First-principles data

Ba2LiAuAs2 [P-6m2, hexagonal], biaxially strained by +2% in the (10-10) plane by LDA → near-Fermi-level density of states (DOS, window half-width ≈ 0.2 eV) 0.026 states/eV per atom
Ti2TaZn [P4/mmm] by optB88-vdW → near-Fermi-level density of states (DOS, window half-width ≈ 0.2 eV) 1.314 states/eV per atom, average electron speed at the Fermi level 2.910 10⁵ m/s
Co2B [P63/mmc, hexagonal] by PBEsol → near-Fermi-level density of states (DOS, window half-width ≈ 0.2 eV) 0.898 states/eV per atom, spin polarisation near the Fermi level -43.51 %, Hill-averaged shear modulus GH 110.2 GPa, VRH-averaged elastic modulus E 289.8 GPa, stiffness matrix element C11 362.7 GPa, stiffness matrix element C12 144.0 GPa
ZrNiSi [C2/m, monoclinic] by HSE06 → near-Fermi-level density of states (DOS, window half-width ≈ 0.2 eV) 0.488 states/eV per atom
CoNiTe2O2 [P4mm], -1.2% biaxial strain in the (001) plane by PBEsol → near-Fermi-level density of states (DOS, window half-width ≈ 0.2 eV) 0.651 states/eV per atom, spin polarisation near the Fermi level 6.94 %, maximum site-projected spin moment 0.493 μB, average of the two in-plane principal stresses (tension taken as positive) -2.503 GPa
ScHf2B6 [P6/mmm, hexagonal] by PBEsol → near-Fermi-level density of states (DOS, window half-width ≈ 0.2 eV) 0.162 states/eV per atom, Hill-averaged shear modulus GH 244.1 GPa, VRH-averaged elastic modulus E 547.9 GPa, stiffness matrix element C11 596.0 GPa, stiffness matrix element C12 56.87 GPa, stiffness matrix element C13 108.3 GPa
SnS [Cmcm], on the lattice of ZnS by r2SCAN+rVV10 → near-Fermi-level density of states (DOS, window half-width ≈ 0.2 eV) 0.378 states/eV per atom, average electron speed at the Fermi level 5.572 10⁵ m/s
Ca3Zn2Ga [P-3m1, trigonal], (11-20) surface plane, slab thickness = 7.7 Å by WC → near-Fermi-level density of states (DOS, window half-width ≈ 0.2 eV) 0.744 states/eV per atom
V5TaIr2 [P-4m2, tetragonal] by LAK → near-Fermi-level density of states (DOS, window half-width ≈ 0.2 eV) 0.462 states/eV per atom
HfFe4Au [F-43m] by r2SCAN+rVV10 → near-Fermi-level density of states (DOS, window half-width ≈ 0.2 eV) 0.428 states/eV per atom, spin polarisation near the Fermi level -13.53 %, maximum site-projected spin moment 2.612 μB
NbCu3Al [Cmcm, orthorhombic], uniaxial strain ∥ [001]: +1.5% by r2SCAN → near-Fermi-level density of states (DOS, window half-width ≈ 0.2 eV) 0.430 states/eV per atom, ΔE vs. the undeformed cell 0.928 meV atom⁻¹, σ_uniaxial (tensile > 0) 1.537 GPa
Ag7Cd [Fm-3m, cubic] by r2SCAN+rVV10 → near-Fermi-level density of states (DOS, window half-width ≈ 0.2 eV) 0.275 states/eV per atom
CoPtNi2Si4 [I4mm, tetragonal], at the lattice parameters of CoPtNi2Al4 by optB88-vdW → near-Fermi-level density of states (DOS, window half-width ≈ 0.2 eV) 0.426 states/eV per atom
Pd4InGaAl4 [C2/m, monoclinic] by r2SCAN → near-Fermi-level density of states (DOS, window half-width ≈ 0.2 eV) 0.239 states/eV per atom
L12 CrPt3, biaxially strained by +1.5% in the (001) plane by r2SCAN+SOC → near-Fermi-level density of states (DOS, window half-width ≈ 0.2 eV) 1.223 states/eV per atom, maximum site-projected spin moment 3.252 μB, maximum on-site orbital magnetic moment (absolute value) 0.149 μB [observed: unstrained CrPt3 (Pm-3m): ordered moment 2.22 μB (for Cr, 300 K, ordered alloy)]
La2Li3AlSn4 [P-4m2], on the lattice of La2Ag3AlSn4 by LDA → near-Fermi-level density of states (DOS, window half-width ≈ 0.2 eV) 0.139 states/eV per atom
D019 Fe3Ga, biaxially strained by -1% in the (0001) plane by PBEsol → near-Fermi-level density of states (DOS, window half-width ≈ 0.2 eV) 0.796 states/eV per atom, spin polarisation near the Fermi level 14.80 %, maximum site-projected spin moment 2.116 μB, ΔE vs. the undeformed cell 3.093 meV atom⁻¹, average of the two in-plane principal stresses (tension taken as positive) -3.983 GPa [observed: unstrained Fe3Ga (Fm-3m): ordered moment 2.5 μB (for Fe)]
Pd5SnSi [P4/mmm, tetragonal] by HISS → near-Fermi-level density of states (DOS, window half-width ≈ 0.2 eV) 0.121 states/eV per atom
V [Fd-3m], (001) surface, 8.0 Å film by v2-sregTM → near-Fermi-level density of states (DOS, window half-width ≈ 0.2 eV) 1.146 states/eV per atom
Mg3LiHg2 [P4/mmm, tetragonal] by PBEsol → near-Fermi-level density of states (DOS, window half-width ≈ 0.2 eV) 0.264 states/eV per atom
ZrCuAl2 [P4/mmm, tetragonal] by r2SCAN → near-Fermi-level density of states (DOS, window half-width ≈ 0.2 eV) 0.370 states/eV per atom, average electron speed at the Fermi level 5.856 10⁵ m/s
Mn2CuNiSe4 [P-42m, tetragonal] by r2SCAN (remark: doubtful) → near-Fermi-level density of states (DOS, window half-width ≈ 0.2 eV) 0.246 states/eV per atom, spin polarisation near the Fermi level 100 %, maximum site-projected spin moment 4.057 μB
CrB-type VB [Cmcm, orthorhombic], -2.25% strain along [100], no Poisson relaxation by SCAN+rVV10 → near-Fermi-level density of states (DOS, window half-width ≈ 0.2 eV) 0.279 states/eV per atom, average electron speed at the Fermi level 4.367 10⁵ m/s, ΔE vs. the undeformed cell 8.017 meV atom⁻¹, σ_uniaxial (tensile > 0) -13.42 GPa
CoZrNi2Si4 [Pmm2, orthorhombic], at the lattice parameters of CoPtNi2Si4 by PBEsol → near-Fermi-level density of states (DOS, window half-width ≈ 0.2 eV) 0.515 states/eV per atom
TaNb2WC4 [R3m] by r2SCAN → near-Fermi-level density of states (DOS, window half-width ≈ 0.2 eV) 0.338 states/eV per atom, Hill-averaged shear modulus GH 213.4 GPa, VRH-averaged elastic modulus E 527.8 GPa, stiffness matrix element C11 604.0 GPa, stiffness matrix element C12 178.9 GPa, stiffness matrix element C13 216.6 GPa
Ag2Zn3Al3 [R32, rhombohedral] by LDA (remark: doubtful) → near-Fermi-level density of states (DOS, window half-width ≈ 0.2 eV) 0.171 states/eV per atom
Pt5Ag6, (100)-oriented slab, ~9 Å slab cut parallel to {211} of the cubic parent structure, with Au occupying the outermost Pt sites by HSE06 → near-Fermi-level density of states (DOS, window half-width ≈ 0.2 eV) 0.290 states/eV per atom
TiTaAl [P63/mmc] by LDA → near-Fermi-level density of states (DOS, window half-width ≈ 0.2 eV) 0.416 states/eV per atom
Ti4MoCo3 [P4/mmm, tetragonal], (110) surface plane, slab thickness = 6.4 Å by vdW-DF-C09 → near-Fermi-level density of states (DOS, window half-width ≈ 0.2 eV) 0.983 states/eV per atom
Ag2CuSn2 [C2/m, monoclinic] by r2SCAN → near-Fermi-level density of states (DOS, window half-width ≈ 0.2 eV) 0.305 states/eV per atom
TaAu3 [Pmmn, orthorhombic] by r2SCAN → near-Fermi-level density of states (DOS, window half-width ≈ 0.2 eV) 0.317 states/eV per atom, Hill-averaged shear modulus GH 62.57 GPa, VRH-averaged elastic modulus E 169.5 GPa, Poisson's ratio (Voigt–Reuss–Hill average) 0.354, longitudinal sound speed in the polycrystalline material 3.862 km/s, transverse elastic wave velocity in the polycrystal 1.835 km/s
Zr3RhGa5 [P-62m, hexagonal] by PBEsol → near-Fermi-level density of states (DOS, window half-width ≈ 0.2 eV) 0.385 states/eV per atom, Hill-averaged shear modulus GH 75.18 GPa, VRH-averaged elastic modulus E 191.1 GPa, stiffness matrix element C11 213.8 GPa, stiffness matrix element C12 92.31 GPa, stiffness matrix element C13 105.3 GPa